Calculated properties

compound	symmetry	experimental value	method	remark	result
AlPSZn	#160	-	DFT (r2SCAN)	-	incompressibility 83 GPa
AuYTe2	R3m	-	r2SCAN+rVV10	-	volume 33.9 A^3/atom
Cs3In2I5	C2/m	-	hybrid DFT (HSE06)	-	⟨dNN⟩ (Cs site, 6-fold coordination) 3.849 Å
CeHfV2O6	P1	-	r2SCAN+U	-	magnetization M 0.00 μB per atom
MgSiO3	C2/m	MgSiO3 (R-3): highest zone-centre phonon = 802 cm⁻¹ (powder, 293 K, Raman spectroscopy)	DFT (r2SCAN)	without LO-TO splitting	ω_max(Γ) 1049 cm^-1
HfO5SiSr	#15	-	an estimate of Ce³⁺'s light (r2SCAN+U ΔSCF and a learned potential's force constants, scaled to measurement)	-	estimated Ce³⁺ 5d→4f emission energy 3.39 eV
V2C contact to β-Ga2O3(-201)	-	-	DFT (r2SCAN)	-	interface energy 0.41 J/m²
Tm contact to GaP(100)	-	-	r2SCAN with HSE06 band edges	this method failed a lab check: a barrier's change between two contacts on one III–V crystal; this method failed a lab check: a barrier's change between two nitrides or other such compounds on Si or Ge; 4f levels left out	n-type barrier height 1.01 eV; p-type barrier height 1.22 eV